Crystal; Symmetry; Case; Method; Remark; Result; measured
rhombohedral Sr2CuO2Br; R-3m, #166; Ce_Sr; r2SCAN with HSE06 band edges; -; "ZPL energy for electron capture by the +2 charge state 3.12 eV; structural relaxation energy after a defect of charge +2 captures an electron 0.66 eV; avg. phonon energy (e⁻ capture at q = +2) 55 meV; luminescence band maximum for radiative capture of an electron by the defect with charge +2 2.46 eV"; -
orthorhombic YAlTe3; Ama2, #40; -; r²SCAN; signs depend on the cell's orientation; "NLO coefficient d33 -27.6 pm/V; NLO coefficient d31 17.7 pm/V; NLO coefficient d32 0.86 pm/V"; -
trigonal strontium metaphosphate; P-31m, #162; -; SCAN+rVV10; -; cell volume per atom 11 A^3/atom; SrP2O6 (P21/c): volume 13.76 Å³/atom (diffraction)
monoclinic CuScSe2; C2/m, #12; -; r²SCAN; -; cell volume per atom 21 A^3/atom; -
tetragonal ZrTiSi2O8; I-4m2, #119; -; r²SCAN; -; "largest normal-mode wavenumber at the simulation cell's Brillouin-zone center 1063 1/cm; alloy formation enthalpy from the I41/amd parent compounds ZrSiO4 and TiSiO4 23.13 meV per atom"; -
cubic CuGaCr4Se8; F-43m, #216; -; r²SCAN; -; "d ln M/d ln V 0.51; bulk modulus under hydrostatic loading 78.9 GPa"; -
orthorhombic BeSiP2(010) surface; Pca21, #29; -; r²SCAN; -; surface energy σ 1.1 J m⁻²; -
tetragonal lithium calcium silicate; I-42m, #121; -; DD-r2SCANH; -; calculated Eg 9.3 eV; -
tetragonal EuCuGa3; I4mm, #107; -; r²SCAN; -; "Cu quadrupolar coupling magnitude 2.68 MHz; highest ν_NQR(Cu) 1.35 MHz"; -
Ba2Zn3GaAl4; P-4m2; -; r²SCAN; -; "reflectivity at 450 nm 58 %; reflectivity at 550 nm 53 %; reflectivity at 633 nm 58 %; reflectivity at 650 nm 58 %"; -
monoclinic Mg3W3Si4O10S6F2; Cm, #8; -; r2SCAN+rVV10; -; "Debye sound velocity 2.62 km/s; highest acoustic velocity v_max over all propagation directions 7.65 km/s; minimum acoustic velocity v_min over all propagation directions 1.60 km/s; longitudinal acoustic impedance of the polycrystalline aggregate 24.4 MRayl; Cahill minimum thermal conductivity κ_min at 300 K 0.94 W m-1 K-1"; -
orthorhombic HfTi3N; Pmn21, #31; -; r²SCAN; -; ΔEf -0.8 eV per atom; -
wurtzite InP; P63mc; Eu on In's site; r2SCAN+rVV10 with HSE06 band edges; -; "acceptor level (0/-) above Ev 0.75 eV; acceptor level (0/-) below Ec 0.73 eV"; -
MgRuP; Pnma; -; r²SCAN; -; Fermi-level density of states 0.40 per eV per atom; -
A-site-ordered spinel LiFeCr4O8; -; T/K = 300; r2SCAN+U; -; "phonon frequency below which 50% of the heat is carried 85 1/cm; phonon frequency below which 90% of the heat is carried 197 1/cm"; -
monoclinic PdSiSe3; C2/m, #12; -; r2SCAN+rVV10; -; "rms vibrational amplitude of Se in the a direction at 298 K 0.150 angstrom; √⟨u_b²⟩ of Se at 298 K 0.092 angstrom; u_rms of Se along c at 298 K 0.118 angstrom"; -
monoclinic LaMoBO6; P21/c, #14; -; r²SCAN; -; "electron density-of-states effective mass 7.3 mₑ; effective conduction band density of states (300 K) 5e+20 per cm³; energy offset of the second conduction band from the first 0.00 eV; effective mass (holes) 4.8 mₑ; hole DOS mass mdh 6.9 mₑ; hole effective density of states (Nv) at 300 K 4.6e+20 per cm³"; -
Tutton salt Tl2Zn(SeO4)2·6H2O; -; -; r²SCAN; -; "⟨q_Bader⟩(Tl) 0.85 e; ⟨q_Bader⟩(Zn) 1.45 e; ⟨q_Bader⟩(H) 0.64 e; ⟨q_Bader⟩(Se) 2.94 e; ⟨q_Bader⟩(O) -1.19 e"; -
Ba5InI4; I4/m; -; r2SCAN+rVV10; -; "plasma frequency 1.80 eV; rms electron group velocity at EF 4.09 ×10⁵ m/s; product of resistivity and mean free path 63.0 ×10⁻¹⁶ Ω m²; lowest Drude plasma frequency 1.63 eV; max. plasma freq. 2.11 eV; product of resistivity and electron mean free path along the most favourable axis 48.4 ×10⁻¹⁶ Ω m²"; -
monoclinic K5PaS5; C2/m, #12; -; r2SCAN+rVV10; -; "protactinium electric field gradient (Vzz) 38.9 ×10²¹ V/m²; Pa quadrupolar asymmetry parameter ηQ 0.17"; -
RaTiSi2O7; P-1; -; r²SCAN; -; cell volume per atom 14 A^3/atom; -
La2YMg5; I4/mmm; -; r²SCAN; -; "hyperbolic bandwidth 0.00 eV; mean interband ε″ (800–2500 nm) 38"; -
CaTiVO5; C2/c; -; HSE06; -; maximum absolute site-projected moment within V spheres 0.71 Bohr magnetons; -
orthorhombic RbLuNiO3; Cmcm, #63; -; r2SCAN+U; -; "ΔE_hull 134 meV per atom; ρ 6.18 g cm⁻³"; -